DFT results

| Crystal | Space group | System | Theory | Remark | Calculated bandgap energy [eV] | experiment |
|---|---|---|---|---|---|---|
| cubic IrSi (iridium monosilicide) | Pm-3m | - | MS2 | - | 0.00 | - |
| hexagonal YScCSe | P-6m2 | - | HISS | doubtful | 0.65 | - |
| orthorhombic Sn3VMo3SbO16 | Cmm2 | - | r²SCAN | - | 0.00 | - |
| hexagonal CsI (cesium iodide) | P6_3/mmc | - | r²SCAN | - | 4.30 | CsI (CsCl type, Pm-3m): band gap 6.1 eV |
| CaDyCuSe3 | Cmcm | - | HSE | 4f levels left out | 1.79 | - |
| trigonal TlZnInCl6 | P312 | - | r2SCAN+rVV10 | - | 3.60 | - |
| rock-salt lithium bromide | - | - | DD-RSH-CAM with spin-orbit coupling | - | 7.69 | band gap 7.95 eV (NaCl structure) |
| rhombohedral Sc4Co2Au | R-3m | - | r2SCAN+rVV10 | - | 0.00 | - |
| Ba2PdGe | Amm2 | - | HSE | - | 0.00 | - |
| tetragonal IrZn8 | I4/mmm | (100) facet, 8.1 Å thick | HISS | - | 0.00 | - |
| ZrNbTi2N4 | Pmm2 | - | AM05 | - | 0.00 | - |
| BiCuSeO | P4/nmm | -0.75% biaxial strain in the (001) plane | HSE | - | 1.30 | unstrained BiCuSeO (tetragonal ZrCuSiAs type, P4/nmm): band gap 0.8 eV (powder, 300 K, UV-Vis diffuse reflectance) |
| tetragonal RaBe2P2 | I4/mmm | - | r²SCAN | - | 0.70 | - |
| trigonal KCaPuBr6 | P-31c | - | HSE | - | 3.60 | - |
| CrGa2S4 | P-3m1 | -1.5% biaxial strain in the (0001) plane | rVV10 | - | 0.00 | - |
| tetragonal MgSn3Te4 | P4/mmm | - | HSE | - | 0.00 | - |